Simulation summary

| compound | symmetry | system | method | remark | result | measured |
|---|---|---|---|---|---|---|
| ordered Ba0.5Sr0.5PdAs2 | #38 | - | r2SCAN | - | Ba 5d partial density of states at the Fermi level per eV per Ba atom 0.17; Sr 4d partial density of states at the Fermi level per eV per Sr atom 0.14; Pd 4d partial density of states at the Fermi level per eV per Pd atom 0.25; As 4s partial density of states at the Fermi level per eV per As atom 0.026; As 4p partial density of states at the Fermi level per eV per As atom 0.34 | - |
| NdHO | #129 | - | r2SCAN | - | electron–LO-phonon coupling constant αe 1.43; polaronic binding energy of a conduction electron 124 meV; polaron mass for electrons 0.68 m_0; Fröhlich coupling constant α for holes 1.60; binding energy of the hole polaron 138 meV; hole-polaron mass m_pol 0.86 m_0 | - |
| H-type La2Si2O7 | - | - | r2SCAN | - | highest polar LO phonon frequency 1060 cm⁻¹ | - |
| Ba2As2S5 | #29 | (210) face, terminated by a half layer of As2S10 over AsS, from the bulk band edges | r²SCAN+rVV10 | - | E_vac − E_VBM 5.15 eV | - |
| KCaMnBr5 | #15 | - | r²SCAN+U+rVV10 | - | energy above the convex hull 56 meV atom⁻¹; mass density 3.27 g/cm³ | - |
| NaNbS2 | #194 | (10-10) face, terminated by S over NaNb, from the bulk band edges | HSE06 | - | E_vac − E_VBM 4.53 eV | - |
| KHgF | #129 | - | r²SCAN+rVV10 | - | energy above the convex hull 107 meV atom⁻¹; crystal binding energy relative to isolated atoms 2.72 eV/atom; mass density 6.22 g/cm³; SOC-corrected formation energy -1.850 eV/atom | - |
| ZrCoGe | Pnma | - | r2SCAN | - | elastic shear modulus 84 GPa; modulus of elasticity 211 GPa | - |
| Hf4InC2Bi | #187 | - | rMS-RPBEl | - | near-Fermi-level density of states (DOS, window half-width ≈ 0.2 eV) 0.292 states/eV per atom | - |
| Hf2Pd2In | #127 | - | r2SCAN | has imaginary modes; without LO-TO splitting | highest Γ-point phonon frequency 209 cm⁻¹ | - |
| LaBiO2Te | #107 | - | r2SCAN | - | energy above the convex hull 51 meV atom⁻¹; crystal binding energy relative to isolated atoms 4.95 eV/atom; mass density 7.90 g/cm³; SOC-corrected formation energy -2.023 eV/atom | - |
| YZrRh | #59 | - | r2SCAN | - | real part of the relative permittivity at 633 nm -4.3; imaginary part of the dielectric function at 633 nm 19 | - |
| Cs2MnFe(CN)6 | #225 | - | r2SCAN | - | T_Curie 4.0 K; TMF 5.0 K; Curie-Weiss temperature θCW 5.0 K; bandwidth of spin-wave excitations 0.69 meV; magnon stiffness 4.7 meV Å²; micromagnetic exchange constant 0.03 pJ/m | - |
| BaBi2Al2O7 | #155 | - | r2SCAN | - | static dielectric constant ε0 11.5 | - |
| ScZrZn6 | Amm2 | - | r2SCAN | - | reflectance at a wavelength of 450 nm 49 %; reflectance at a wavelength of 550 nm 54 %; reflectance at a wavelength of 633 nm 54 %; reflectance at a wavelength of 650 nm 55 % | - |
| P4/nmm LaOF(100) on Pm-3m NiAl(110) | - | - | r²SCAN+rVV10 | this method missed its lab check | zero-frequency relative permittivity of the film in the normal direction 15.0 | - |
| C10H10N2O4 | #14 | - | r²SCAN+rVV10 | - | splitting of the top two valence bands 0.00 eV | - |
| V4W2C3As3 | C2/c | - | r2SCAN | - | cell volume per atom 12.3 A^3/atom | - |
| Ra2CeUO6 | #225 | - | r²SCAN+U | - | abs(m_spin) on Ce (SOC) 0.93 μB; abs(m_spin) on U (SOC) 0.84 μB | - |
| ordered La3NSe1.5S0.5 | #5 | - | r2SCAN | - | average N-site bond length (6 nearest neighbors) 2.729 Å | - |
| Ba2RhIn | #8 | - | r²SCAN+rVV10 | - | E_form -0.38 eV/atom | - |
| Ti6PtBi2 | #189 | - | r2SCAN | - | Vzz(Bi) 14.4 ×10²¹ V/m²; EFG asymmetry parameter η at the Bi site 0.15; absolute value of the nuclear quadrupole coupling constant of bismuth 147 MHz; position of the highest-frequency peak in the bismuth NQR spectrum 24.5 MHz | - |
| zincblende MgTe | - | -4.5% [111] uniaxial strain, lateral dimensions fixed | HSE06+BSE | - | reflectivity at 589 nm 20.60 %; index of refraction at 589 nm 2.662 | - |
| Ba4Ta2O9(10-10) [P63/m] on an indium phosphide (110) [F-43m] substrate | - | - | r²SCAN+rVV10 with HSE06 band edges | - | VBO (Ba4Ta2O9 − InP) -1.04 eV; CBO (Ba4Ta2O9 − InP) 3.17 eV | - |
| ordered K0.75Rb0.25ClF | #38 | - | r2SCAN | - | cell volume per atom 22.6 A^3/atom | - |
| C13H8ClCuN5O | #11 | - | r²SCAN+rVV10 | - | elastic tensor component C46 -7.2 GPa | - |
| Pr2SiO4(CN2) | P-1 | - | r2SCAN | 4f levels left out | energy above the convex hull 0.0 meV atom⁻¹; mass density 5.04 g/cm³ | - |
| La3PtSe2 | #71 | - | r²SCAN+rVV10 | - | ρλ figure of merit along the worst transport axis 29.5 ×10⁻¹⁶ Ω m² | - |
| Na4ScPa3Se8 | #166 | - | r²SCAN+rVV10 | - | average QTAIM charge of Na 0.86 e; average QTAIM charge of Sc 1.74 e; average QTAIM charge of Pa 1.85 e; average QTAIM charge of Se -1.34 e | - |
| Nb5Ga3 | #140 | - | PET-MAD (a learned potential that was trained on r²SCAN), at its own relaxed structure and not DFT's | - | cell volume per atom 16.8 A^3/atom | volume 16.78 Å³/atom (diffraction) |
| theta-MnN | #139 | -3% [110] uniaxial strain | EV93 | - | near-Fermi-level density of states (DOS, window half-width ≈ 0.4 eV) 0.364 states/eV per atom; largest single-site spin moment (m_max) 3.333 μB | unstrained MnN (θ, tetragonally distorted rocksalt, I4/mmm): ordered moment 3.3 μB (for Mn, 298 K, neutron powder diffraction) |
| Ba5SrS6 | #12 | at a temperature of 600 K | r²SCAN+rVV10 | - | phonon frequency at 50% of cumulative κ_lat (grain size 100 nm) 48 cm⁻¹; phonon frequency at 90% of cumulative κ_lat (grain size 100 nm) 105 cm⁻¹ | - |